We ran r²SCAN on Sc₂Au₆Zn intermetallic (space group #136) and found that its principal EFG component V_zz at the Sc site is -0.54 ×10²¹ V/m², its asymmetry parameter η of the Sc EFG tensor is 0.82, its Sc quadrupolar coupling magnitude is 2.88 MHz, its max. NQR freq. (Sc) is 0.571 MHz, its principal EFG component V_zz at the Zn site is -1.96 ×10²¹ V/m² and its asymmetry parameter η of the Zn EFG tensor is 0.71.
We ran r²SCAN on MgCuAuGa (space group F-43m) and found that its orbital-resolved DOS at E_F for Cu 3d (eV⁻¹ per Cu atom) is 0.060, its orbital-resolved DOS at E_F for Au 5d (eV⁻¹ per Au atom) is 0.058, its orbital-resolved DOS at E_F for Ga 4s (eV⁻¹ per Ga atom) is 0.074 and its orbital-resolved DOS at E_F for Ga 4p (eV⁻¹ per Ga atom) is 0.38.
We ran r²SCAN on La6ZnGe2S14 (space group P3) and found that its 11 component of the elastic stiffness tensor in Voigt notation is 101 GPa, its 12 component of the elastic stiffness tensor in Voigt notation is 44.1 GPa, its 13 component of the elastic stiffness tensor in Voigt notation is 46.5 GPa, its 33 component of the elastic stiffness tensor in Voigt notation is 94.7 GPa, its 44 component of the elastic stiffness tensor in Voigt notation is 36.6 GPa and its 14 component of the elastic stiffness tensor in Voigt notation is -3.4 GPa.
When the tantalum gold carbide Ta₂AuC (space group #166) is calculated with r²SCAN, the G-modulus is 97.8 GPa, the Young's modulus is 257 GPa, the ν is 0.31, the crystallographic density D_x is 16.1 g/cc, the hydrostatic bulk modulus is 229 GPa and the universal anisotropy index (5G_V/G_R + K_V/K_R − 6) is 0.62.
When C14H12INTe (space group P-1) is calculated with r2SCAN+rVV10, the E_hull is 196 meV atom⁻¹, the cohesive energy E_c is 4.99 eV per atom, the crystallographic density D_x is 2.21 g/cc and the E_form (SOC) is 0.005 eV per atom.
When hole transport in LaOSe (space group #64) is calculated with HSE06 + SOC, the thermoelectric power at 300 K and a carrier density of 1e+18 cm⁻³ is 510 μV K⁻¹, the thermoelectric power at 300 K and a carrier density of 1e+19 cm⁻³ is 313 μV K⁻¹, the thermoelectric power at 300 K and a carrier density of 1e+20 cm⁻³ is 124 μV K⁻¹ and the thermoelectric power at 300 K and a carrier density of 1e+21 cm⁻³ is 15 μV K⁻¹.
We ran PET-OMAD-S (machine-learned potential) on TiAu₂Sn intermetallic (space group #123) (remark: without LO-TO splitting) and found that its highest phonon wavenumber at q = 0 (without LO–TO splitting) is 210 cm-1.
We ran HSE06 on the Oᵢ–P_C pair in 4H-SiC (remark: P_C–O_i(+1) is lower with its parts further apart) and found that its metastable transition level ε(+1/0) measured from the VBM is 2.99 eV and its metastable transition level ε(+1/0) measured down from the CBM is 0.15 eV.
We ran r²SCAN on CsAu2RhCl6 (space group R-3) and found that its frequency of the lowest Γ-point optical mode (negative values denote imaginary frequencies) is 31.07 cm-1, its mean clamped-ion dielectric constant is 4.106 and its n_∞ (orientational average) is 2.026.
We ran HSE06 on Ba₃In₂O₅F₂(001) (space group #139) (F termination above Ba, from the bulk band edges) and found that its surface ionization potential (IP) is 3.95 eV.
When Pb2ZrTiO6 (space group P4mm) is calculated with r²SCAN, the ε_∞ is 5.77, the lattice contribution to the static dielectric constant is 106, the optical refractive index is 2.40, the double refraction is 0.067, the normal-incidence reflectivity from ε_∞ is 0.170 and the high-frequency polarizability α_∞ is 20.2 Å³ per formula unit. When PbZr0.5Ti0.5O3 (alloy, P4mm) is measured, the refractive index is 2.54 (film, ellipsometry at 633 nm). When PbZr0.5Ti0.5O3 (perovskite, P4mm) is measured, the electronic permittivity is 5.64 (film, spectroscopic ellipsometry).
When the sodium neodymium oxide NaNdO₂ (space group #141) (at 300 kelvin) is calculated with r²SCAN, the median mean free path of heat carriers is 40 nm, the median v_g (heat carriers) is 2.8 km s⁻¹ and the median relaxation time of heat-carrying phonons is 12 ps.